Computed values

A15 Nb3Al (Pm-3n); r2SCAN meta-GGA; shear modulus 31.8 GPa; Young's modulus 89.8 GPa; Poisson ratio 0.41; density 7.29 g/cm³; hydrostatic bulk modulus 168 GPa; universal anisotropy index 2.5; vs lab value: density 7.2 g/cm³, bulk modulus 177 GPa (powder)
Sc₄SeS₅ (#12), N_S, 4i site at (0.34, 0, 0.67); HSE06 hybrid DFT; transition level above valence band (+1/-1) 0.72 eV; transition level below conduction band (+1/-1) 0.27 eV
LiTl₂AsF₆ (#225); r2SCAN+SOC; r2SCAN gap with the coupling 4.21 eV
WFeB (#62); r2SCAN meta-GGA; mean Bader basin volume (W) 13.0 Å³; mean Bader basin volume (Fe) 9.5 Å³; mean Bader basin volume (B) 8.9 Å³